According to a learned potential, harmonic, on a structure that the potential relaxed and DFT didn't, Ba1 Be1 O8 Si3 in P3 (element: Ba) has an upper-to-lower edge frequency ratio of the lowest phonon band gap (machine-learning potential, 1 if no gap) of 1.08, a zero-point energy from a machine-learned potential of 98.0 meV atom⁻¹, a vibrational entropy at 298 K by a learned potential of 203 J/(mol K) and a centroid of the Ba partial VDOS from a machine-learned force field (MLFF) of 90 1/cm.
At the DFT (PBEsol) level, zinc-blende SnGe shows an orientation-averaged linear thermal expansion coefficient α_L(300 K) of 5.979 ppm/°C, a Gruneisen gamma at 300 K of 0.689, a C_p at 300 K of 47.66 J/(mol K) and a S(298.15 K) of 76.76 J/(mol K).
Measurements on BAs (F-43m) at ambient pressure find a Grüneisen parameter of 0.82 (295 K, from measured expansion) and a standard entropy of 31.5 J/(mol K) (298 K). Measurements on BAs (zinc blende, F-43m) at ambient pressure find a linear thermal expansion coefficient of 3.85 10⁻⁶/K (298 K, temperature-dependent X-ray diffraction). Measurements on BAs (zincblende, F-43m) at ambient pressure find a heat capacity of 34 J/(mol K) (300 K). At the DFT (PBE) level, cubic BAs in F-43m (at 12 GPa) shows an orientation-averaged linear thermal expansion coefficient α_L(300 K) of 2.808 ppm/°C, a Gruneisen gamma at 300 K of 0.716, a C_p at 300 K of 32.96 J/(mol K) and a S(298.15 K) of 30.04 J/(mol K).
According to a learned potential, harmonic, at constant volume, on a structure that the potential relaxed and DFT didn't, Mg2 Sn2 Sr1 in I4/mmm (element: Sr) has a harmonic phonon heat capacity at 298 K calculated with a machine-learned potential of 119.0 J/(mol K).
At the self-consistent phonons (a learned potential corrected by r²SCAN, on DFT's structure as the potential relaxed it when warm) level, Cs1 F5 K2 Pd1 in P4/mbm shows a SCPH stabilisation temperature with a machine-learned force field corrected to the r2SCAN level of 0.0 K, a static-limit frequency of the lowest-lying mode that doubles the unit cell, from SCPH at 300 K with a machine-learned potential corrected to the r2SCAN level of 36 1/cm, a static SCPH frequency of the lowest zone-center optical mode at 300 K using an r2SCAN-corrected MLIP of 50 1/cm, a static ω of the lowest optical phonon at Γ (if polar, T = 300 K, SCPH, r²SCAN-corrected ML potential) of 50 1/cm, a lowest static mode wavenumber in the superlattice at 300 K from SCPH using an r2SCAN-corrected machine-learned force field of 35 1/cm and a lattice vibrational entropy at T = 300 K (SCPH, ML force field corrected to r2SCAN) of 305.1 J/(mol K).
According to a learned potential, quasi-harmonic to first order, at constant pressure, on a structure that the potential relaxed and DFT didn't, Cr2 F3 Li7 O6 in C2/m has a C_p at 300 K (MLIP) of 353 J/(mol K).
According to DFT (PBEsol), K3Ba in Fm-3m has a S(298.15 K) of 248.92 J/(mol K).
According to DFT (PBEsol), ThCr2Si2-type ScCo2Si2 has an orientation-averaged linear thermal expansion coefficient α_L(300 K) of 7.864 ppm/°C, a Gruneisen gamma at 300 K of 1.502, a C_p at 300 K of 108.70 J/(mol K) and a S(298.15 K) of 109.60 J/(mol K).
At the r²SCAN, harmonic level, Ir1 P1 Sb1 in P2_1/c (element: Sb) shows an upper edge divided by lower edge of the lowest-frequency gap in the r2SCAN phonon spectrum (set to 1 without a gap) of 1.34, a vibrational zero-point energy at the r²SCAN level of 41.9 meV atom⁻¹, a lattice vibrational entropy (r2SCAN, T = 298 K) of 82.2 J/(mol K), an antimony phonon band centre ω_av (r2SCAN) of 165 1/cm, a ⟨F⟩_Sb (r²SCAN) of 216 N/m and a single-axis r.m.s. atomic displacement √⟨u²⟩ of Sb at T = 0 K (r2SCAN meta-GGA) of 0.0306 angstrom.
In the lab, BaWO4 (I41/a) shows a linear thermal expansion coefficient of 35.11 10⁻⁶/K (single crystal, along c, 303.15 to 1423.15 K, dilatometry), a heat capacity of 133.8 J/(mol K) (298 K) and a standard entropy of 154.1 J/(mol K) (298 K). At the PET-OMAD-S (machine-learned potential) level, scheelite-type BaWO4 in I41/a shows a frequency of the lowest Γ-point optical mode (negative values denote imaginary frequencies) of 58.48 1/cm, an orientation-averaged linear thermal expansion coefficient α_L(300 K) of 12.20 ppm/°C, a Gruneisen gamma at 300 K of 1.111, a C_p at 300 K of 118.68 J/(mol K) and a S(298.15 K) of 158.16 J/(mol K).
According to r²SCAN+rVV10, harmonic, KIrTe2 in P-3m1 (element: Te) has an upper edge divided by lower edge of the lowest-frequency gap in the r2SCAN phonon spectrum (set to 1 without a gap) of 1, a vibrational zero-point energy at the r²SCAN level of 24.4 meV atom⁻¹, a lattice vibrational entropy (r2SCAN, T = 298 K) of 154.0 J/(mol K), a tellurium phonon band centre ω_av (r2SCAN) of 135 1/cm, a ⟨F⟩_Te (r²SCAN) of 149 N/m and a single-axis r.m.s. atomic displacement √⟨u²⟩ of Te at T = 0 K (r2SCAN meta-GGA) of 0.0345 angstrom.
According to PET-OMAD, quasi-harmonic to first order, at constant pressure (on a structure that the potential relaxed and DFT didn't), Cd1 Hg2 Li1 in Cmcm has a C_p at 300 K (MLIP) of 104.0 J/(mol K).
According to DFT-LDA, B1 SrSe has an orientation-averaged linear thermal expansion coefficient α_L(300 K) of 13.33 ppm/°C, a Gruneisen gamma at 300 K of 1.432, a C_p at 300 K of 49.22 J/(mol K) and a S(298.15 K) of 79.54 J/(mol K).
According to self-consistent phonons (a learned potential corrected by r²SCAN+rVV10, on DFT's structure as the potential relaxed it when warm), Br2 In1 Tl1 in Fm-3m (temperature: 300) has a lattice vibrational entropy at T = 300 K (SCPH, ML force field corrected to r2SCAN) of 238.0 J/(mol K).
According to PBEsol, harmonic, Pt1 Sb1 Y1 in P6_3mc (element: Sb) has a ratio of upper to lower edge frequency of the lowest phonon band gap (PBEsol, 1 if no gap) of 1, a zero-point vibrational energy calculated with PBEsol of 23.0 meV atom⁻¹, a harmonic lattice entropy at 298 K from PBEsol phonons of 121.8 J/(mol K), a Sb-projected mean phonon frequency from PBEsol of 139 1/cm, a Sb-sublattice mean force constant with the PBEsol functional of 152 N/m and a Sb RMS thermal displacement per Cartesian direction at 0 K from PBEsol of 0.034 angstrom.
At the self-consistent phonons (a learned potential corrected by r²SCAN, on DFT's structure as the potential relaxed it when warm) level, Cu1 Sc1 Te2 in R3m (temperature: 300) shows a vibrational free energy F_vib at T = 300 K (SCPH, r²SCAN-corrected ML potential) of -42.1 meV atom⁻¹, a lattice vibrational entropy at T = 300 K (SCPH, ML force field corrected to r2SCAN) of 157.6 J/(mol K), a SCPH stabilisation temperature with a machine-learned force field corrected to the r2SCAN level of 0.0 K and a SCPH anharmonicity σ at T = 300 K excluding zero-point fluctuations (interatomic potential corrected to the r2SCAN level) of 0.27.
Experiment gives SrS (Fm-3m) a linear thermal expansion coefficient of 14 10⁻⁶/K (rock salt, 298 K), a heat capacity of 48.7 J/(mol K) (298 K) and a standard entropy of 68.4 J/(mol K). According to PET-OMAD-S (machine-learned potential), rock-salt SrS in Fm-3m has an orientation-averaged linear thermal expansion coefficient α_L(300 K) of 14.30 ppm/°C, a Gruneisen gamma at 300 K of 1.498, a C_p at 300 K of 48.26 J/(mol K) and a S(298.15 K) of 69.02 J/(mol K).
According to DFT (PBEsol), Na1 Nb1 O2 in P6_3/mmc has a frequency of the lowest Γ-point optical mode (negative values denote imaginary frequencies) of 76.72 1/cm, an orientation-averaged linear thermal expansion coefficient α_L(300 K) of 9.384 ppm/°C, a linear thermal expansion coefficient perpendicular to the c axis at 300 K of 6.555 ppm/°C, a c-axis coefficient of thermal expansion (CTE) at 300 K of 15.04 ppm/°C, a Gruneisen gamma at 300 K of 1.475 and a C_p at 300 K of 77.80 J/(mol K).
According to DFT (PBEsol), In3 N1 P2 in I-4m2 has a frequency of the lowest Γ-point optical mode (negative values denote imaginary frequencies) of 55.76 1/cm, an orientation-averaged linear thermal expansion coefficient α_L(300 K) of 4.727 ppm/°C, a Gruneisen gamma at 300 K of 0.686, a C_p at 300 K of 132.24 J/(mol K) and a S(298.15 K) of 179.88 J/(mol K).
Experimentally, ScN (Fm-3m) has a linear thermal expansion coefficient of 8.4 10⁻⁶/K (face-centred cubic, 293 to 1343 K), a heat capacity of 37.1 J/(mol K) (298.15 K) and a standard entropy of 29.7 J/(mol K) (298.15 K). According to DFT (PBEsol), rock-salt ScN in Fm-3m has an orientation-averaged linear thermal expansion coefficient α_L(300 K) of 7.607 ppm/°C, a Gruneisen gamma at 300 K of 1.743, a C_p at 300 K of 38.00 J/(mol K) and a S(298.15 K) of 29.62 J/(mol K).
In experiments on NaF (Fm-3m), the linear thermal expansion coefficient is 33.5 10⁻⁶/K (cubic, single crystal), the Grüneisen parameter is 1.499 (rock salt, 295 K, from expansion, bulk modulus, heat capacity), the heat capacity is 46.85 J/(mol K) (298 K) and the standard entropy is 51.5 J/(mol K) (villiaumite, 298 K). At the DFT-LDA level, rock-salt NaF shows an orientation-averaged linear thermal expansion coefficient α_L(300 K) of 26.08 ppm/°C, a Gruneisen gamma at 300 K of 1.523, a C_p at 300 K of 45.88 J/(mol K) and a S(298.15 K) of 47.32 J/(mol K).
At the PET-MAD, anharmonic (SCPH), at 300 K, on a structure that the potential relaxed and DFT didn't level, Cs2Zr2O5 in C2/m (temperature: 300) shows a volume at 300 K from SCPH with a machine-learned potential of 20.92 Å3/atom and a vibrational entropy at 300 K from SCPH with a machine-learning potential of 262.8 J/(mol K).
Experimentally, Ge (Fd-3m) at ambient pressure has a Grüneisen parameter of 0.76 (high-temperature value, thermal expansion) and a heat capacity of 23.38 J/(mol K) (298 K). Experimentally, Ge (cubic, Fd-3m) at ambient pressure has a standard entropy of 31.1 J/(mol K) (298 K). Experimentally, Ge (diamond (A4), Fd-3m) at ambient pressure has a linear thermal expansion coefficient of 6 10⁻⁶/K (mean value). According to DFT (PBEsol), Ge (at 3 GPa) has an orientation-averaged linear thermal expansion coefficient α_L(300 K) of 4.555 ppm/°C, a Gruneisen gamma at 300 K of 0.641, a C_p at 300 K of 23.02 J/(mol K) and a S(298.15 K) of 31.74 J/(mol K).
Experimentally, AlP (F-43m) has a standard entropy of 11.3 cal/(mol K) (298 K). According to PET-OMAD-S (machine-learned potential), wurtzite AlP has a S(298.15 K) of 43.88 J/(mol K).
Experimentally, GaP (F-43m) has a linear thermal expansion coefficient of 4.65 10⁻⁶/K (300 K), a Grüneisen parameter of 0.76 (high-temperature value, thermal expansion) and a heat capacity of 44.4 J/(mol K) (298 K). Experimentally, GaP (sphalerite, F-43m) has a linear thermal expansion coefficient of 4.7 10⁻⁶/K. Experimentally, GaP (zincblende, F-43m) has a linear thermal expansion coefficient of 5.3 10⁻⁶/K (300 K). At the PET-OMAD-S (machine-learned potential) level, wurtzite GaP shows a frequency of the lowest Γ-point optical mode (negative values denote imaginary frequencies) of 69.22 1/cm, an orientation-averaged linear thermal expansion coefficient α_L(300 K) of 6.151 ppm/°C, a linear thermal expansion coefficient perpendicular to the c axis at 300 K of 6.317 ppm/°C, a c-axis coefficient of thermal expansion (CTE) at 300 K of 5.821 ppm/°C, a Gruneisen gamma at 300 K of 0.789 and a C_p at 300 K of 44.14 J/(mol K).
At the DFT (PBEsol) level, O3 Te1 Zn4 in P-43m shows an orientation-averaged linear thermal expansion coefficient α_L(300 K) of 8.424 ppm/°C, a Gruneisen gamma at 300 K of 1.065, a C_p at 300 K of 178.24 J/(mol K) and a S(298.15 K) of 234.64 J/(mol K).
At the DFT (PBEsol) level, B1 In1 N1 P1 in R3m shows a S(298.15 K) of 67.00 J/(mol K).
At the PBEsol, quasi-harmonic to first order, at constant pressure level, B1 Ni1 Ta1 in Pnma shows a PBEsol specific heat at constant pressure at 300 K of 62.1 J/(mol K).
According to PBEsol, harmonic, As3 K1 Mg4 in P4/mmm (element: K) has a ratio of upper to lower edge frequency of the lowest phonon band gap (PBEsol, 1 if no gap) of 1, a zero-point vibrational energy calculated with PBEsol of 32.2 meV atom⁻¹, a harmonic lattice entropy at 298 K from PBEsol phonons of 273.6 J/(mol K), a PBEsol harmonic phonon heat capacity C_V at 298 K of 186.4 J/(mol K), a K-projected mean phonon frequency from PBEsol of 66 1/cm and a K RMS thermal displacement per Cartesian direction at 298 K from PBEsol of 0.238 angstrom.
According to PBEsol, quasi-harmonic to first order, at constant pressure, with the electrons' part, if any, Cu6 P2 Se1 in I4/mmm has a PBEsol specific heat at constant pressure at 300 K of 219.6 J/(mol K).
When Li2TiO3 (C2/c) is measured, the heat capacity is 26.54 cal/(mol K) (298 K). At the PBEsol, harmonic, at constant volume level, beta-Li2TiO3 shows a PBEsol harmonic phonon heat capacity C_V at 298 K of 112.2 J/(mol K).
According to PBEsol, harmonic, Be3 Mg3 Pt2 in R-3m (element: Pt) has a ratio of upper to lower edge frequency of the lowest phonon band gap (PBEsol, 1 if no gap) of 1.19, a zero-point vibrational energy calculated with PBEsol of 48.5 meV atom⁻¹, a harmonic lattice entropy at 298 K from PBEsol phonons of 215.2 J/(mol K), a Pt-projected mean phonon frequency from PBEsol of 85 1/cm, a Pt-sublattice mean force constant with the PBEsol functional of 124 N/m and a Pt RMS thermal displacement per Cartesian direction at 0 K from PBEsol of 0.0356 angstrom.